r²SCAN run on rhombohedral Al7Ni2Sc3 (R-3m) finished: energy above hull = 50 meV/atom, cohesive energy = 4.45 eV/atom, states at Fermi level = 0.48 per eV per atom, unenhanced Sommerfeld coefficient = 13.4 mJ/(mol K²), density = 3.72 g/cm³
r²SCAN run on trigonal Cu2MgCaGe2 (P-3m1) finished: energy above hull = 37 meV/atom, cohesive energy = 3.59 eV/atom, states at Fermi level = 0.33 per eV per atom, unenhanced Sommerfeld coefficient = 4.68 mJ/(mol K²), density = 5.27 g/cm³
PBEsol+DMFT run on MgCuNiAl (F-43m), on the lattice of MgPtNiAl finished: electronic heat capacity coefficient γ = 3.828 mJ/(mol K²)
r²SCAN run on monoclinic Sc2Se3 (C2/c) finished: vibrational entropy (50 K) = 17.0 J/(mol K), vibrational entropy (100 K) = 58.0 J/(mol K), vibrational entropy (200 K) = 126.0 J/(mol K), vibrational entropy (298 K) = 171.5 J/(mol K), vibrational entropy (600 K) = 256.0 J/(mol K), vibrational entropy (1000 K) = 319.0 J/(mol K)
PBEsol+DMFT run on rhombohedral NbBSe (R-3m), +1.5% uniaxial strain along [1-100] finished: electronic heat capacity coefficient γ = 1.866 mJ/(mol K²)
r²SCAN run on monoclinic Rh2Zr6N (P21/c) finished: energy above hull = 54 meV/atom, cohesive energy = 6.34 eV/atom, states at Fermi level = 0.71 per eV per atom, unenhanced Sommerfeld coefficient = 15.03 mJ/(mol K²), density = 7.36 g/cm³
r²SCAN run on orthorhombic CuPdRhHf (Pmmm) finished: energy above hull = 0.0 meV/atom, cohesive energy = 5.65 eV/atom, states at Fermi level = 0.17 per eV per atom, unenhanced Sommerfeld coefficient = 1.56 mJ/(mol K²), density = 12.62 g/cm³, formation energy with spin-orbit coupling = -0.705 eV/atom
r²SCAN run on orthorhombic SnGa2La6 (Immm) finished: energy above hull = 55 meV/atom, cohesive energy = 4.15 eV/atom, states at Fermi level = 0.80 per eV per atom, unenhanced Sommerfeld coefficient = 17.01 mJ/(mol K²), density = 6.18 g/cm³, formation energy with spin-orbit coupling = -0.538 eV/atom
r²SCAN run on tetragonal InAgLa2 (P4/mmm) finished: energy above hull = 18 meV/atom, cohesive energy = 3.73 eV/atom, states at Fermi level = 0.82 per eV per atom, unenhanced Sommerfeld coefficient = 7.72 mJ/(mol K²), density = 7.08 g/cm³
r²SCAN run on monoclinic Tb4N2Se3 (C2/m) finished: isochoric heat capacity (50 K) = 71.1 J/(mol K), isochoric heat capacity (100 K) = 135.0 J/(mol K), isochoric heat capacity (200 K) = 181.8 J/(mol K), isochoric heat capacity (298 K) = 200.7 J/(mol K), isochoric heat capacity (600 K) = 217.8 J/(mol K), isochoric heat capacity (1000 K) = 222.3 J/(mol K)
r²SCAN run on trigonal Ca2BaO3 (P-3m1) finished: isochoric heat capacity (50 K) = 23.4 J/(mol K), isochoric heat capacity (100 K) = 67.2 J/(mol K), isochoric heat capacity (200 K) = 115.2 J/(mol K), isochoric heat capacity (298 K) = 132.0 J/(mol K), isochoric heat capacity (600 K) = 145.2 J/(mol K), isochoric heat capacity (1000 K) = 148.2 J/(mol K)
r²SCAN+rVV10 run on rhombohedral Y8Si3Te4S (R-3m) finished: energy above hull = 5 meV/atom, cohesive energy = 5.40 eV/atom, states at Fermi level = 0.28 per eV per atom, unenhanced Sommerfeld coefficient = 10.4 mJ/(mol K²), density = 5.22 g/cm³, formation energy with spin-orbit coupling = -1.502 eV/atom
PBEsol+DMFT run on rhombohedral V2TaC2 (R-3m) finished: electronic heat capacity coefficient γ = 7.565 mJ/(mol K²)
r²SCAN run on monoclinic ordered In1.75Ga0.25Sn (C2/m) finished: energy above hull = 108 meV/atom, cohesive energy = 2.61 eV/atom, states at Fermi level = 0.48 per eV per atom, unenhanced Sommerfeld coefficient = 3.39 mJ/(mol K²), density = 6.76 g/cm³, formation energy with spin-orbit coupling = 0.107 eV/atom
r²SCAN, quasi-harmonic to first order, at constant pressure, with the electrons' part, if any run on B1 NbC finished: heat capacity at constant pressure at 300 K by r2SCAN = 38.4 J/(mol K); vs observed: heat capacity 36.23 J/(mol K) (single crystal, 298 K)
PBEsol+DMFT run on tetragonal Al5Fe3 (P4/mmm), (110) slab, 6.2 Å film finished: electronic heat capacity coefficient γ = 75.312 mJ/(mol K²)
PBEsol+DMFT run on TaCo2Ga (Fm-3m), -1.2% biaxial strain in the (001) plane finished: electronic heat capacity coefficient γ = 22.268 mJ/(mol K²)
r²SCAN run on orthorhombic CoBaN3 (Cmcm) finished: energy above hull = 19 meV/atom, cohesive energy = 4.62 eV/atom, states at Fermi level = 0.19 per eV per atom, unenhanced Sommerfeld coefficient = 2.20 mJ/(mol K²), density = 5.31 g/cm³
PBEsol+DMFT run on tetragonal Au2Ti (I4/mmm), +1.2% biaxial strain in the (100) plane finished: electronic heat capacity coefficient γ = 8.658 mJ/(mol K²)
PBEsol+DMFT run on tetragonal GaIr2Ti (I4/mmm) finished: electronic heat capacity coefficient γ = 2.420 mJ/(mol K²)
PBEsol+DMFT run on V2PdAuS4 (P-3m1) finished: electronic heat capacity coefficient γ = 11.984 mJ/(mol K²)
PBEsol+DMFT run on tetragonal PdNb (P4/nmm) finished: electronic heat capacity coefficient γ = 4.458 mJ/(mol K²)
r²SCAN run on tetragonal Mn12Ho (I-4m2) finished: energy above hull = 14 meV/atom, states at Fermi level = 0.35 per eV per atom, unenhanced Sommerfeld coefficient = 10.7 mJ/(mol K²), density = 6.65 g/cm³, net moment without 4f moments = 0.00 μB per formula unit
r²SCAN run on tetragonal CaCs2H4 (I4/mmm) finished: vibrational entropy (50 K) = 37.8 J/(mol K), vibrational entropy (100 K) = 77.7 J/(mol K), vibrational entropy (200 K) = 133.7 J/(mol K), vibrational entropy (298 K) = 177.1 J/(mol K), vibrational entropy (600 K) = 273.7 J/(mol K), vibrational entropy (1000 K) = 356.3 J/(mol K)
PBEsol+DMFT run on cubic Ni4RuHf (F-43m) finished: electronic heat capacity coefficient γ = 33.594 mJ/(mol K²)
PBEsol run on hexagonal AgCaSb (P63mc) finished: entropy at 298.15 K = 123.48 J/(mol K)
r²SCAN+U run on monoclinic WYO4 (C2) finished: vibrational entropy (50 K) = 7.2 J/(mol K), vibrational entropy (100 K) = 28.2 J/(mol K), vibrational entropy (200 K) = 76.2 J/(mol K), vibrational entropy (298 K) = 117.0 J/(mol K), vibrational entropy (600 K) = 207.0 J/(mol K), vibrational entropy (1000 K) = 279.6 J/(mol K)
r²SCAN run on cubic InRhRuTi (F-43m) finished: energy above hull = 12 meV/atom, cohesive energy = 5.37 eV/atom, states at Fermi level = 0.10 per eV per atom, unenhanced Sommerfeld coefficient = 0.96 mJ/(mol K²), density = 9.91 g/cm³
r²SCAN+rVV10 run on monoclinic Y6SbTe3S2 (C2/m) finished: energy above hull = 53 meV/atom, cohesive energy = 5.32 eV/atom, states at Fermi level = 0.40 per eV per atom, unenhanced Sommerfeld coefficient = 11.3 mJ/(mol K²), density = 5.80 g/cm³, formation energy with spin-orbit coupling = -1.773 eV/atom
r²SCAN run on rock-salt AgCl finished: isochoric heat capacity (50 K) = 28.0 J/(mol K), isochoric heat capacity (100 K) = 41.2 J/(mol K), isochoric heat capacity (200 K) = 47.4 J/(mol K), isochoric heat capacity (298 K) = 48.8 J/(mol K), isochoric heat capacity (600 K) = 49.6 J/(mol K), isochoric heat capacity (1000 K) = 49.8 J/(mol K); vs observed: heat capacity 53 J/(mol K) (300 K)
r²SCAN run on Hf4Ni15Ga (P4/mmm) finished: energy above hull = 13 meV/atom, cohesive energy = 5.35 eV/atom, states at Fermi level = 0.24 per eV per atom, unenhanced Sommerfeld coefficient = 11.4 mJ/(mol K²), density = 11.26 g/cm³, formation energy with spin-orbit coupling = -0.448 eV/atom
r²SCAN run on PtSn with 5 of 10 Pt atoms replaced by Fe (remark: it fails the test of stability) finished: volume change on forming from the elements = -4.14 %, heat of formation = -0.284 eV/atom, energy above competing phases = 0.10 eV/atom